DFT results

According to PBEsol, VRe2Si2 (#139) has a ΔE_f of -0.46 eV per atom. According to PET-OMAD-S (machine-learned potential), Al3SbAs2 (#119) (remark: doubtful) has a directionally averaged lattice thermal conductivity κ_L at 300 K of 31.59 W/mK, a κ_L perpendicular to c at 300 K of 35.49 W/mK and a mean κ_lat of the monoisotopic crystal at T = 300 K of 31.94 W/mK. According to LDA, a two-dimensional (2D) nanosheet of GeSn2S3Se3 (#8) (1 layer) has a cleaving energy of 0.31 J/m2. At the r2SCAN level, Ag (Fm-3m) (+1.5% shear strain between [110] and [001]) shows a mean Fermi velocity ⟨v_F⟩ of 14.68 10⁵ m/s, an unscreened plasma energy averaged over polarisation directions of 9.327 eV, a (ρλ)_avg over directions of 8.524 10⁻¹⁶ Ω m² and a shear stress component of 0.324 GPa. Measurements on unstrained Ag (Fm-3m) find a plasma energy of 9.02 eV (Drude fit to optical data). At the r²SCAN+rVV10 level, Sc2CBr2 (#166) shows a total magnetic moment per atom of 0.00 Bohr magnetons per atom. According to r2SCAN, a neutral Ta vacancy (site 1 of 3) in TaNbP2 (Cm) (36-atom cell) has a mean radial displacement of the defect's first coordination shell (positive outward) of -0.015 Å and a largest displacement of a host atom of 0.073 Å. According to VASP (RPBE), the Au-terminated Au/Ag bilayer on Pd(111) at an imposed strain ε = +1.5% has a d-band center of -3.44 eV, a minimum exchange energy with the second layer of 0.07 eV, an ORR overpotential η_ORR of 0.864 V and an electrode potential for dissolution of 1.58 V. At the r2SCAN level, BaAgSn3 (#107) shows a r2SCAN resistivity of a square wire of width 8 nm at 300 K of 31.4 micro-ohm cm. According to r²SCAN+rVV10, Cs2WTe4 (#11) has a volume of 43.0 A^3/atom. At the PBEsol level, zinc-blende CdS (#216) shows a volume of 24.8 A^3/atom. In the lab, it shows a volume of 24.81 Å³/atom (diffraction). At the PBEsol level, Tl3Au4Te3 (P21/m) shows a ΔE_f of -0.12 eV per atom. At the r²SCAN+U level, FeUO4 (Pna21) (remark: the magnetic order is undecided) shows a largest atomic magnetic moment of 3.43 Bohr magnetons, a net magnetization of 0.00 T and an energy gain of the FM state over the most stable alternative spin configuration of -1 meV per magnetic atom. At the CHGNet 0.3.0+D3(BJ) (machine-learned potential) level, a two-dimensional (2D) nanosheet of Sb2Se3 (#62) (2 layers) shows a cleaving energy of 0.60 J/m2. According to r2SCAN, tetragonal NbRu has a volume of 15.8 A^3/atom. As measured, it has a volume of 15.88 Å³/atom (diffraction). According to r²SCAN+rVV10, ScTeCl (#63) has a static ε_r of 16.5. At the PBE level, TiTa4O5 (C2/m) shows a total magnetic moment per atom of 0.00 Bohr magnetons per atom.